Calculated properties

According to r2SCAN, ferroelectric CDP (remark: without LO-TO splitting) has a top zone-centre optical mode of 2948 1/cm. As measured, it has a highest zone-centre phonon of 2680 cm⁻¹ (80 K, Raman). At the r2SCAN level, tetragonal ZrTiZn (space group I4mm) (on the lattice of ZrTiAg) (remark: without LO-TO splitting) shows a top zone-centre optical mode of 224 1/cm. At the PBEsol level, cubic Cs₃NaSe (space group Pm-3m) (remark: without LO-TO splitting) shows a top zone-centre optical mode of 95 1/cm. According to r2SCAN, orthorhombic ScAlN₂ (space group Pmc2₁) (remark: without LO-TO splitting) has a top zone-centre optical mode of 737 1/cm. At the r2SCAN level, Gd3Cu3Sb4 (space group I-43d) (remark: without LO-TO splitting) shows a top zone-centre optical mode of 198 1/cm. At the r2SCAN level, tetragonal cadmium(II) sulfide (space group P4₂/mnm) (remark: without LO-TO splitting) shows a top zone-centre optical mode of 314 1/cm. In experiments on CdS (F-43m), the highest zone-centre phonon is 246 cm⁻¹ (film, 4.1 nm, 100 K, in situ resonant Raman). According to PET-OMAD-S (machine-learned potential), monoclinic InAl₂GaAs₂Sb₂ (space group Pm) (-0.75% biaxial strain in the (010) plane) (remark: without LO-TO splitting) has a top zone-centre optical mode of 350 1/cm. According to rigid-ion Morse (force field), orthorhombic lithium stannate (space group Cmc2₁) (remark: without LO-TO splitting) has a top zone-centre optical mode of 770 1/cm.